At the r2SCAN+U level, Na7Fe3O8 (P-1) shows a maximum integrated spin magnetization within an atomic sphere of 3.67 μB. According to r2SCAN+U, Co3 O8 Zn2 (P63mc, hexagonal) has a maximum integrated spin magnetization within an atomic sphere of 0.82 μB and an energy of the lowest competing magnetic order relative to the lowest altermagnetic order of -2.1 meV per magnetic atom. According to r²SCAN, Fe1 Ni1 Sc1 Si2 (I-4m2, tetragonal) has a maximum integrated spin magnetization within an atomic sphere of 1.57 μB. At the r²SCAN level, Cr1 Mn1 Pt6 (P4/mmm, tetragonal) shows a maximum integrated spin magnetization within an atomic sphere of 4.11 μB. According to r²SCAN, Y2MnAgC (P4/mmm) has a maximum integrated spin magnetization within an atomic sphere of 3.00 μB. At the r2SCAN+U+rVV10 level, Fe1 Fr1 I3 (C2/c, monoclinic) shows a maximum integrated spin magnetization within an atomic sphere of 3.64 μB and an energy of the lowest competing magnetic order relative to the lowest altermagnetic order of -2.6 meV per magnetic atom. According to r2SCAN+U, Br6 Cs1 H1 Pu1 (P1, triclinic) has a maximum integrated spin magnetization within an atomic sphere of 4.00 μB. According to r2SCAN+U, Li2CuO2 (C2/m) has a maximum integrated spin magnetization within an atomic sphere of 0.66 μB. When Li2CuO2 (orthorhombic Immm) is measured, the ordered moment is 0.96 μB (for Cu, powder neutron diffraction). At the r2SCAN+rVV10 level, Ba2 N2 Te1 (C2/c, monoclinic) shows a maximum integrated spin magnetization within an atomic sphere of 0.24 μB and an energy of the lowest competing magnetic order relative to the lowest altermagnetic order of -54 meV per magnetic atom. According to r²SCAN, Bi1 Gd1 O8 Sr4 (P2/m, monoclinic) has a maximum integrated spin magnetization within an atomic sphere of 6.84 μB. At the r2SCAN+rVV10 level, Cr1 Nb2 Se6 (P-1, triclinic) shows a maximum integrated spin magnetization within an atomic sphere of 2.69 μB. At the r2SCAN+U level, β-cobalt tetraborate shows a maximum integrated spin magnetization within an atomic sphere of 2.61 μB. According to r2SCAN+U, F6 Li1 Mn1 V1 (P42nm, tetragonal) has a maximum integrated spin magnetization within an atomic sphere of 4.23 μB, a mean spin splitting ⟨ΔEs⟩ of the filled bands (topmost 1 eV) of 0.028 eV, an avg. spin splitting (CBM to CBM + 1 eV) of 0.010 eV and an energy of the lowest competing magnetic order relative to the lowest altermagnetic order of 0.3 meV per magnetic atom. At the r2SCAN+U level, As2 Co2 Cu1 O8 (P-1, triclinic) shows a maximum integrated spin magnetization within an atomic sphere of 2.57 μB. According to r2SCAN+rVV10, niobium(IV) sulfide (Cmcm, orthorhombic) has a maximum integrated spin magnetization within an atomic sphere of 0.43 μB.